Calculated properties

Formula, Space group, Functional, Remark, Result, measured
SnGaAlOx glass (Sn:Ga:Al = 40:36:24), -, r2SCAN+rVV10, a learned potential made the glass, vibrational entropy at 300 K 2.14 k_B per atom; zero-point energy 74.7 meV/atom, -
orthorhombic CoTe2, -, r2SCAN, -, vibrational entropy (50 K) 11.7 J/(mol K); vibrational entropy (100 K) 39.6 J/(mol K); vibrational entropy (200 K) 82.8 J/(mol K); vibrational entropy (298 K) 110.7 J/(mol K); vibrational entropy (600 K) 162.0 J/(mol K); vibrational entropy (1000 K) 199.8 J/(mol K), "standard entropy 114.5 J/(mol K) (298.15 K, adiabatic-shield calorimetry from 5 K)"
FeRhSrB2, I-4m2, PBEsol+DMFT, -, electronic heat capacity coefficient γ 11.050 mJ/(mol K²), -
MnSc2TeO8, Cmmm, r2SCAN+U, -, vibrational entropy (50 K) 6 J/(mol K); vibrational entropy (100 K) 34 J/(mol K); vibrational entropy (200 K) 113 J/(mol K); vibrational entropy (298 K) 188 J/(mol K); vibrational entropy (600 K) 364 J/(mol K); vibrational entropy (1000 K) 508 J/(mol K), -
C6H4Cl2N2NiO, P2/c, r2SCAN+rVV10, -, isochoric heat capacity (50 K) 37 J/(mol K); isochoric heat capacity (100 K) 88 J/(mol K); isochoric heat capacity (200 K) 146 J/(mol K); isochoric heat capacity (298 K) 189 J/(mol K); isochoric heat capacity (600 K) 280 J/(mol K); isochoric heat capacity (1000 K) 334 J/(mol K), -
Rh2VNb5, P-4m2, r2SCAN, -, energy above hull 29 meV/atom; cohesive energy 6.26 eV/atom; states at Fermi level 0.57 per eV per atom; unenhanced Sommerfeld coefficient 10.80 mJ/(mol K²); density 9.08 g/cm³, -
L12 Ni3Sn, -, PBEsol+DMFT, -, electronic heat capacity coefficient γ 9.016 mJ/(mol K²), "Ni3Sn (P63/mmc): Sommerfeld coefficient 9 mJ/(mol K²) (from the heat capacity, on a polycrystal)"
CaCrSi4O10, P4/ncc, r2SCAN+U, -, vibrational entropy (50 K) 19 J/(mol K); vibrational entropy (100 K) 66 J/(mol K); vibrational entropy (200 K) 168 J/(mol K); vibrational entropy (298 K) 258 J/(mol K); vibrational entropy (600 K) 470 J/(mol K); vibrational entropy (1000 K) 654 J/(mol K), -
MgThSi2, I41/amd, r2SCAN, -, energy above hull 0.0 meV/atom; cohesive energy 4.77 eV/atom; states at Fermi level 0.60 per eV per atom; unenhanced Sommerfeld coefficient 5.68 mJ/(mol K²); density 6.28 g/cm³; formation energy with spin-orbit coupling -0.524 eV/atom, -
AgZr2Mg2, I4/mmm, r2SCAN, -, energy above hull 2 meV/atom; cohesive energy 3.63 eV/atom; states at Fermi level 0.64 per eV per atom; unenhanced Sommerfeld coefficient 7.50 mJ/(mol K²); density 5.33 g/cm³, -
ThNiSnH2, P63/mmc, r2SCAN, -, energy above hull 0.0 meV/atom; cohesive energy 4.30 eV/atom; states at Fermi level 0.09 per eV per atom; unenhanced Sommerfeld coefficient 1.10 mJ/(mol K²); density 9.74 g/cm³; formation energy with spin-orbit coupling -0.589 eV/atom, -
GaAu3Ba6, P21/m, r2SCAN, -, energy above hull 52 meV/atom; cohesive energy 3.08 eV/atom; states at Fermi level 0.73 per eV per atom; unenhanced Sommerfeld coefficient 17.3 mJ/(mol K²); density 5.86 g/cm³; formation energy with spin-orbit coupling -0.541 eV/atom, -